Q: What does hybrid DFT (HSE06) give for La3Y3O8(NO3)2 (P-1)?
A: The theoretical VBM–CBM gap is 3.41 eV.

Q: What does r2SCAN+SOC give for ScZn₂ (P3̄m1)?
A: The theoretical VBM–CBM gap is 0.00 eV.

Task: estimate the GW (G₀W₀@r2SCAN) result for Pb₇SnS₆Se₂ (C2/m) ((100)-plane biaxial strain: -0.5%).
Answer: theoretical VBM–CBM gap 0.43 eV

Q: What does hybrid DFT (HSE06) give for CuGaAl₂ (Cmcm)?
A: The theoretical VBM–CBM gap is 0.00 eV.

Q: What does hybrid DFT (HSE06) give for Na2Al2TeS3 (Fmm2)?
A: The theoretical VBM–CBM gap is 3.62 eV.

Q: What does DFT (r2SCAN) give for LaSn₄Te₂ (P3̄m1)?
A: The theoretical VBM–CBM gap is 0.00 eV.

Q: What does DFT (r2SCAN) give for Ti₄Mo₂C₃As₃ (C2/c)?
A: The theoretical VBM–CBM gap is 0.00 eV.

Q: What does DFT (PBEsol) give for In₂S₃ (R3̄c) (uniaxially strained by +0.5% along [112̄0])?
A: The theoretical VBM–CBM gap is 0.43 eV.
In experiments on unstrained In2S3 (β, I41/amd), the band gap is 2.0 eV.

Task: estimate the hybrid DFT (HSE06) result for Ca2Cr2O7 (P-1).
Answer: theoretical VBM–CBM gap 1.80 eV

Task: estimate the DFT (r2SCAN) result for Mg₂Pd₉As (P4/mmm).
Answer: theoretical VBM–CBM gap 0.00 eV

Q: What does hybrid DFT (HSE06) give for HgC₄N₂H₄Br₂ (C2/m)?
A: The theoretical VBM–CBM gap is 3.07 eV.

Q: What does hybrid DFT (HSE06) give for NiCrSe4 (C2/m)?
A: The theoretical VBM–CBM gap is 0.00 eV.

Q: What does DFT (LDA) give for AuAlS₂ (C2/m)?
A: The theoretical VBM–CBM gap is 1.31 eV.

Task: estimate the DFT (r2SCAN) result for TaFe₉Al₂ (P4/mmm).
Answer: theoretical VBM–CBM gap 0.00 eV

Q: What does r2SCAN+rVV10 give for Ag2TcBr6 (R-3)?
A: The theoretical VBM–CBM gap is 1.13 eV.

Q: What does PBEsol+DMFT give for Cu2MnSiSe4 (I-42m) (-0.8% biaxial strain in the (001) plane)?
A: The theoretical VBM–CBM gap is 1.39 eV.

Task: estimate the DFT (LDA) result for Zr₂Nb₂VN₅ (P3m1).
Answer: theoretical VBM–CBM gap 0.00 eV

Q: What does hybrid DFT (HSE06) give for Na₂RaFeV₂O₈ (C2/m)?
A: The theoretical VBM–CBM gap is 2.20 eV.

Q: What does MS1 give for SrZn₂O₃ (Immm) (-4.5% biaxial strain parallel to (001), zero out-of-plane strain)?
A: The theoretical VBM–CBM gap is 1.61 eV.

Task: estimate the hybrid DFT (HSE06) result for a random mixed crystal of (GaₓSc₁₋ₓ)₂O₃ (x = 0.875) (C2/m).
Answer: theoretical VBM–CBM gap 4.36 eV

Q: What does RS-DDH give for MgHgS2 (R-3m)?
A: The theoretical VBM–CBM gap is 2.93 eV.

Q: What does hybrid DFT (HSE06) give for Ga₃AlN₄ (Amm2) (uniaxially strained by +3% along [001])?
A: The theoretical VBM–CBM gap is 3.37 eV.
In the lab, Ga3AlN4 (alloy, P63mc) shows a band gap of 3.95 eV (film, 106 nm, 300 K, spectroscopic ellipsometry).

Task: estimate the LC-ωPBE result for InAl₄As₂Sb₃ (Cm).
Answer: theoretical VBM–CBM gap 5.56 eV

Task: estimate the DFT (r2SCAN) result for Ba₃Rh₄Ge₁₆ (I4/mmm).
Answer: theoretical VBM–CBM gap 0.00 eV

Task: estimate the r2SCAN+U result for MnPuO₄(OH)₂ (Cm).
Answer: theoretical VBM–CBM gap 0.62 eV

Task: estimate the hybrid DFT (HSE06) result for a (110) film of YNiCu (about 9 Å thick (on the ordered crystal's own axes)).
Answer: theoretical VBM–CBM gap 0.00 eV

Q: What does hybrid DFT (HSE06) give for CaFeSn(PO4)3 (R3c)?
A: The theoretical VBM–CBM gap is 4.07 eV.

Q: What does hybrid DFT (HSE06) give for ZnNi₃O₄ (Pm3̄m)?
A: The theoretical VBM–CBM gap is 3.66 eV.

Task: estimate the hybrid DFT (HSE06) result for P₄S₆ (P2₁/m).
Answer: theoretical VBM–CBM gap 2.87 eV

Task: estimate the hybrid DFT (HSE06) result for K₂CN₂ (C2/m).
Answer: theoretical VBM–CBM gap 4.46 eV

Task: estimate the hybrid DFT (HSE06) result for NiIrAu (P4/nmm).
Answer: theoretical VBM–CBM gap 0.00 eV

Task: estimate the HSE06+D3(BJ) result for PSe₂ (C2).
Answer: theoretical VBM–CBM gap 1.79 eV